{"formula": "Ag2Zr3OF12", "sg": "R-3m", "xc": "HSE", "calculated minimum direct band gap [eV]": 5.18, "calculated band gap in the presence of spin-orbit coupling [eV]": 5.04}
{"formula": "orthorhombic ordered Cs0.25K0.5Li0.25Ge0.5Si0.5", "sg": "Pnma", "xc": "HSE", "calculated minimum direct band gap [eV]": 2.01, "calculated band gap in the presence of spin-orbit coupling [eV]": 1.91}
{"formula": "orthorhombic Na2MnN2", "sg": "Ibam", "xc": "HSE", "calculated minimum direct band gap [eV]": 2.59}
{"formula": "rhombohedral CdPuF6", "sg": "R-3m", "xc": "r2SCAN+U", "calculated minimum direct band gap [eV]": 2.19, "calculated band gap in the presence of spin-orbit coupling [eV]": 2.17}
{"formula": "rhombohedral K3Y3MnS8", "sg": "R-3m", "xc": "r2SCAN+rVV10", "calculated minimum direct band gap [eV]": 0.94}
{"formula": "monoclinic Rb2KInBr4", "sg": "P2/m", "xc": "HSE", "calculated minimum direct band gap [eV]": 3.93, "calculated band gap in the presence of spin-orbit coupling [eV]": 3.80}
{"formula": "C14H16N2NiO6", "sg": "P21/c", "xc": "HSE", "calculated minimum direct band gap [eV]": 4.22}
{"formula": "ScZn3P3", "sg": "P63/mmc", "xc": "HSE", "calculated minimum direct band gap [eV]": 1.39, "calculated band gap in the presence of spin-orbit coupling [eV]": 0.74}
{"formula": "cubic SrHfO3", "sg": "Pm-3m", "measured": "band gap = 6.1 eV (cubic perovskite); SrHfO3 (Pnma): band gap = 6.1 eV (film, spectroscopic ellipsometry)", "xc": "GW (G₀W₀@r2SCAN)", "calculated minimum direct band gap [eV]": 6.38, "Z_VBM": 0.77, "quasiparticle residue at the bottom of the conduction band": 0.84, "calculated band gap in the presence of spin-orbit coupling [eV]": 5.98, "calculated smallest same-k valence-to-conduction gap with SOC [eV]": 6.20}
{"formula": "tetragonal Li2BeI4", "sg": "I-42m", "xc": "HSE", "calculated minimum direct band gap [eV]": 5.30, "calculated band gap in the presence of spin-orbit coupling [eV]": 4.97, "calculated smallest same-k valence-to-conduction gap with SOC [eV]": 4.97}
{"formula": "cubic Cs2NaPbF6", "sg": "Fm-3m", "xc": "HSE", "calculated minimum direct band gap [eV]": 1.54, "calculated band gap in the presence of spin-orbit coupling [eV]": 1.27}
{"formula": "CsLu7Se11", "sg": "Cmce", "xc": "optB86b-vdW", "calculated minimum direct band gap [eV]": 1.49}
{"formula": "triclinic C12H9BrCl2N2O4", "sg": "P-1", "xc": "HSE", "calculated minimum direct band gap [eV]": 4.08, "calculated band gap in the presence of spin-orbit coupling [eV]": 4.08}
{"formula": "monoclinic CsSiHTeSe", "sg": "Cm", "xc": "r2SCAN+rVV10", "calculated minimum direct band gap [eV]": 1.59, "calculated band gap in the presence of spin-orbit coupling [eV]": 1.42}
{"formula": "orthorhombic CCl2F2 (dichlorodifluoromethane)", "sg": "Fdd2", "xc": "HSE", "calculated minimum direct band gap [eV]": 7.27, "calculated band gap in the presence of spin-orbit coupling [eV]": 7.27}
{"formula": "monoclinic EuSc3(BO3)4", "sg": "C2/c", "xc": "HSE", "calculated minimum direct band gap [eV]": 2.52}